First-principles data

Compound; Space group; Case; Theory; Remark; Electronic heat capacity coefficient γ [mJ/(mol K²)]; observed
Nb3W2Mo; Amm2; -; PBEsol+DMFT; -; 9.498; -
W3MoCr2; P4/mmm; -; PBEsol+DMFT; -; 8.484; -
MnP; Cmcm, #63; -; PBEsol+DMFT; -; 4.626; MnP (Pnma): Sommerfeld coefficient 8.3 mJ/(mol K²) (roughly)
ReFePd; P3m1, #156; -; PBEsol+DMFT; not the ground state; 9.132; -
ZrRuCo4; F-43m; +2% biaxial strain in the (001) plane; PBEsol+DMFT; -; 75.78; -
B2 TaRu; -; at 3 GPa; PBEsol+DMFT; -; 9.546; -
Ti2S3; Immm; -; PBEsol+DMFT; -; 7.850; -
Ta₂NbB₄; Immm, #71; -; PBEsol+DMFT; -; 4.578; -